Simulation summary

Al2Cu2Se3S in C2, no. 5, holes in the valence band by r²SCAN+SOC → (S²σ/τ)_max at T = 300 K 11 ×10¹⁰ W/(m K² s), (S²σ/τ)_max at T = 600 K 34 ×10¹⁰ W/(m K² s), (S²σ/τ)_max at T = 900 K 48 ×10¹⁰ W/(m K² s)
Zn3Pt4Nb in P4/mmm, no. 123 by r2SCAN → DOS at EF 0.29 per eV per atom
Ag2PO3F in C2/c, O on F's site by HSE06 (remark: further charges may be stable) → (-/0) thermodynamic transition level above the valence band edge 0.72 eV, (-/0) thermodynamic transition level below the conduction band edge 1.95 eV
BiVNbTi in I4/mmm, no. 139, biaxially strained by -0.5% in the (100) plane by r2SCAN → average DOS within approximately ±0.2 eV of the Fermi level 0.715 states/eV per atom, energy relative to the unstrained structure 0.775 meV/atom, mean biaxial stress (tension positive) -1.294 GPa
MgSc3C in Pmmm, no. 47 by r2SCAN → ΔHf -0.37 eV/atom
In3Ti4 in P6/mmm, no. 191 by PBEsol → incompressibility 108 GPa
Al4Ga2Ag3 in P-1, no. 2 by r2SCAN → ρ × λ (worst axis) 11.1 ×10⁻¹⁶ Ω m²
HgAl2Te4 in I-4 by ensemble Monte Carlo (on r²SCAN's valleys corrected by HSE06) → electron drift velocity reduction from E_peak to 2E_peak 13 %, peak drift velocity vp of electrons 0.85 10⁷ cm/s, electric field to reach 90% of the maximum electron drift velocity 44 kV/cm, μe along the field (Monte Carlo) 250 cm2/V·s, average energy per electron in an electric field of 100 kV/cm 0.278 eV, transient electron drift velocity averaged over the initial 50 nm at 100 kV/cm 1.10 10⁷ cm/s
GaPd5P in P4/mmm, no. 123 by r2SCAN → incompressibility 181 GPa
Ir2Ba2Si2B in C2/m, no. 12 by r2SCAN → R at λ = 450 nm 37 %, R at λ = 550 nm 35 %, R at λ = 633 nm 39 %, R at λ = 650 nm 39 %
Cd2Si2AsP3 in C2, no. 5, Ce at the Cd position by r²SCAN with HSE06 band edges → number of unpaired electrons per defect of charge +1 1, number of unpaired electrons per defect of charge 0 2
V3O2F5 in Immm, no. 71, temperature: 300 K by r²SCAN+U → κph 9.9 W/mK, lattice thermal conductivity without isotope scattering 9.9 W/mK, lattice thermal conductivity of a polycrystal with 100 nm grains 5.5 W/mK, thermal diffusivity of the lattice 4.8 mm²/s, isochoric heat capacity Cv 2.06 MJ/(m³ K), Cv-weighted anharmonic phonon linewidth as % of frequency 1.6
amorphous Ge28Sb16Te29Se27 by r²SCAN+rVV10 (remark: a learned potential made the glass; its conductivities tend to be high) → κ_min (Cahill-Pohl, 300 K) 0.27 W/mK, Cahill-Pohl minimum thermal conductivity at high temperature 0.28 W/mK, longitudinal sound velocity 2.35 km/s, S-wave velocity 1.29 km/s
Zn5CuY2 in Cmcm, no. 63 by r2SCAN → DOS at EF 0.49 per eV per atom
Ca3Ga2P4 in Pnnm, at 600 K by r2SCAN → median mean free path of heat-carrying phonons 18 nm, median group speed of heat-conducting phonon modes 3.1 km/s, median relaxation time τ of the heat carriers 4.5 ps
InFe7N2 in Fm-3m, no. 225 by r2SCAN → incompressibility 194 GPa
(100)-oriented WGeAs surface in C2/m, no. 12, film thickness 12.0 Å by PET-OMAD-S (machine-learned potential) → surface energy 1.70 J/m²
ZnHg2Mg2Se5 in R3m, no. 160 by HSE06 → theoretical energy gap 1.17 eV
SnZnP2O7 in P-1, no. 2 by r2SCAN → distance to the convex hull 39 meV/atom, cohesive energy Ec 4.94 eV/atom, calculated density 3.87 g/cm^3, DFT+SOC formation energy -2.082 eV/atom
Li2Cd2O3 in C2/m by r²SCAN shifted to the HSE06 gap → refractive index at 589 nm at 37° to the c axis 2.07, refractive index n at 12° from [100] (λ = 589 nm) 2.24, n (E ∥ b, λ = 589 nm) 2.24
LaRhSb in Pnma by r2SCAN → incompressibility 98 GPa
Sb4O2S3 in P-1, no. 2 by r²SCAN+rVV10 → V/N 23.9 A^3/atom
LaBaSbO5 in P2_12_12_1, no. 19 by r2SCAN → net spin moment 0.00 μB/atom
BaSrTi2O6 (BST50) in P4/mmm, no. 123, biaxially strained by +0.8% in the (001) plane by r2SCAN → unit-cell edge length a 3.988 Å, cell length c 7.868 Å, calculated density 5.529 g/cm^3, avg. NN distance rNN 2.135 Å, min. Ba–1NN distance 2.820 Å, longest Ba–X distance (X = first-shell neighbor) 2.845 Å
Rh5Ti in Cmmm, no. 65, at 15 gigapascals by HSE06 (remark: without LO-TO splitting) → highest Γ-point phonon frequency 299 cm^-1
SnCaSrGeSe4 in P1, no. 1 by r2SCAN → conduction-band effective mass 0.37 mₑ
cyclododecasulfur (sulfur) by HSE06+D3 → V/N 24.9 A^3/atom; vs experiment: volume 26.05 Å³/atom (diffraction)
AlN (aluminum nitride) in Fm-3m, no. 225, temperature: 600 K by r2SCAN → median mean free path of heat-carrying phonons 19 nm, median group speed of heat-conducting phonon modes 7.8 km/s, median relaxation time τ of the heat carriers 2.1 ps
Pt3ZrMg2 in P-3m1, no. 164 by r2SCAN → ρ × λ (worst axis) 11.5 ×10⁻¹⁶ Ω m²
bridgmanite (MgSiO3) in Pnma, holes by HSE06+SOC → Seebeck coefficient at 600 K and a carrier concentration of 1e+18 cm⁻³ 827 μV/K, Seebeck coefficient at 600 K and a carrier concentration of 1e+19 cm⁻³ 629 μV/K, Seebeck coefficient at 600 K and a carrier concentration of 1e+20 cm⁻³ 432 μV/K, Seebeck coefficient at 600 K and a carrier concentration of 1e+21 cm⁻³ 241 μV/K
La3P2Se in Immm by r²SCAN+rVV10 → DOS at EF 0.30 per eV per atom
AlGa6Mg12 in R-3, no. 148 by r2SCAN → ε2^inter(3 eV) 6.2, ε2^inter(5 eV) 1.3